We ran r2SCAN meta-GGA on In2O(PO4) (P-1) and found that its ε_inf is 3.96, its ε_ion is 8.20, its refraction index is 1.99, its birefringence is 0.224, its sub-bandgap reflectance is 0.110 and its α_e is 11.9 Å³ per formula unit.
We ran r²SCAN0 on EuCdGeSe4 (Ama2) and found that its lattice constant a is 10.838 angstrom, its b-axis lattice constant is 10.713 angstrom and its c-axis lattice parameter is 6.697 angstrom. When EuCdGeSe4 (Ama2) is measured, a = 10.752, b = 10.627, c = 6.674 Å (293 K, X-ray diffraction, on the paper's own axes).
We ran r2SCAN meta-GGA on ordered Cd0.5Zn0.5O (Pna21) (T = 300 K) and found that its frequency at 50% cumulative lattice thermal conductivity is 52 cm-1 and its frequency at 90% cumulative lattice thermal conductivity is 146 cm-1.
We ran r2SCAN meta-GGA on Mg5Pt4Ga (P4/mmm) and found that its average Bader charge of Mg is 1.62 e, its average Bader charge of Pt is -1.75 e and its average Bader charge of Ga is -1.10 e.
We ran HSE06 hybrid DFT on BaMnSO (P21/m) (+1% biaxial strain in the (010) plane) and found that its frequency of the highest optical mode at Γ in the computed cell is 646.2 cm-1, its largest single-site spin moment (m_max) is 4.056 μB, its strain energy is 1.784 meV/atom and its average in-plane stress (tensile positive) is 1.367 GPa.
We ran r²SCAN+SOC on V2IrRh (Cmmm) (superlattice with 2/2 periodicity) and found that its theoretical bandgap energy is 0.00 eV.
When the Li(Zn) defect in ordered Cd0.5Zn0.5Se (Cm) (2a position (0.75, 0, 0.24), optimal growth conditions for forming this defect) is calculated with r²SCAN+rVV10 with HSE06 band edges, the E_form at the VBM (q = +1) is 1.47 eV, the E_form at the VBM (q = 0) is 1.06 eV and the E_form at the VBM (q = -1) is 1.12 eV.
When Tl3MnSb2Te6 (C2/m) is calculated with r²SCAN+rVV10, the Mn atomic magnetic moment μ(Mn) is 4.30 μB.
We ran HSE06 hybrid DFT on A15 Ta3Au (Pm-3n) ([001] axis strained uniaxially by -0.5%) and found that its softest optical mode frequency at q = 0 (negative if unstable) is 79.20 cm-1.
When the V(Zn)-V(Zn) complex in ZnO is calculated with PBE0 (remark: v_Zn–v_Zn(-4) may not be converged), the (3−/4−) level relative to the valence band maximum is 2.85 eV.
When PtPbBiO6 (P312) is calculated with SG4 (remark: without LO-TO splitting), the ω_max(Γ) is 555 cm-1.
When the Ni(Mg) defect in LaMg3Bi3 (R-3) is calculated with r²SCAN+rVV10 with HSE06 band edges, the (0/−) level relative to the valence band maximum is 0.35 eV, the (0/−) level's depth below the conduction band minimum is 0.70 eV, the (−/2−) level relative to the valence band maximum is 0.94 eV and the (−/2−) level's depth below the conduction band minimum is 0.11 eV.
When Y3NiAlS7 (P63) is calculated with r2SCAN meta-GGA, the shortest Al–S distance is 2.23 angstrom, the shortest Ni–S distance is 2.42 angstrom and the shortest Y–S distance is 2.75 angstrom.
When K2MgV3F12 (C2/m) is calculated with r²SCAN+U, the V/N is 15.6 Å3/atom.
When cubic CdF2 is calculated with r²SCAN shifted to the HSE06 gap, the energy at which direct absorption first reaches 10 per micrometre is 6.46 eV, the optical absorption coefficient for vertical transitions at a wavelength of 589 nm is 0.00 per μm and the ideal solar cell efficiency for a 0.5 μm thick absorber with direct absorption only is 0.0 %.
When TlH2Cl3 (C2/c) is calculated with r2SCAN meta-GGA, the V/N is 22.9 Å3/atom.
We ran r²SCAN with spin–orbit coupling on hole-type charge carriers in BaCdSb2 (I4/mmm) (remark: The undoped crystal's own electrons and holes change the coefficient by 10 μV/K or more up to 10²⁰ per cm³ at 300 K, up to 10²¹ at 600 K and up to 10²¹ at 900 K, and the second set's often at heavier doping and lower temperature too. Those values, of which some even have their sign reversed, hang on the overlap, and on giving electrons and holes the same relaxation time. r2SCAN can close a real gap) and found that its Seebeck coefficient at 600 K and a carrier concentration of 1e+19 cm⁻³ is -27 μV K⁻¹ and its Seebeck coefficient at 600 K and a carrier concentration of 1e+20 cm⁻³ is -13 μV K⁻¹.
When K2TiHF7 (P21/m) is calculated with r²SCAN shifted to the HSE06 gap, the static index of refraction (electronic only) is 1.46, the ε_inf is 2.14, the real part of the complex refractive index at 589 nm is 1.47, the long-wavelength birefringence is 0.030, the double refraction for 589 nm light is 0.032 and the Abbe no. is 60.
We ran r2SCAN meta-GGA on Ti4ZnBi2 (I4/mcm) and found that its intraband plasma frequency is 2.04 eV, its √⟨v_F²⟩ is 2.21 ×10⁵ m/s, its product of resistivity and mean free path is 30.0 ×10⁻¹⁶ Ω m², its smallest principal plasma frequency is 1.60 eV, its ω_p,max is 2.72 eV and its ρλ along the most favorable axis is 21.3 ×10⁻¹⁶ Ω m².
When the V(P) defect in ZnInPS (R3m) is calculated with r²SCAN with HSE06 band edges (remark: further charges may be stable), the full width at half maximum of the emission band at room temperature for hole capture at charge 0 is 0.29 eV.
We ran r2SCAN meta-GGA on Ba2IrAuZn6 (Fm-3m) and found that its Fermi-level DOS including spin-orbit effects is 0.32 per eV per atom.
When holes in SmMgIn (P-62m) is calculated with r²SCAN with spin–orbit coupling (remark: The undoped crystal's own electrons and holes change the coefficient by 10 μV/K or more up to 10²⁰ per cm³ at 300 K, up to 10²¹ at 600 K and up to 10²¹ at 900 K, and the second set's often at heavier doping and lower temperature too. Those values, of which some even have their sign reversed, hang on the overlap, and on giving electrons and holes the same relaxation time. r2SCAN can close a real gap. In the DFT code and without spin-orbit coupling, HSE06 gives these bands no gap), the Seebeck coefficient at 600 K and a carrier concentration of 1e+18 cm⁻³ is -26 μV K⁻¹, the Seebeck coefficient at 600 K and a carrier concentration of 1e+19 cm⁻³ is -25 μV K⁻¹, the Seebeck coefficient at 600 K and a carrier concentration of 1e+20 cm⁻³ is -22 μV K⁻¹ and the Seebeck coefficient at 600 K and a carrier concentration of 1e+21 cm⁻³ is 41 μV K⁻¹.
We ran r²SCAN+U on Fe3O2(BO3) (Pnma) and found that its hole mass along the b-axis is 1.9 m₀.
We ran PET-OMat-S (machine-learned potential) on CrRu5Si4 (P4/mmm) (remark: not the ground state) and found that its compression modulus is 237 GPa.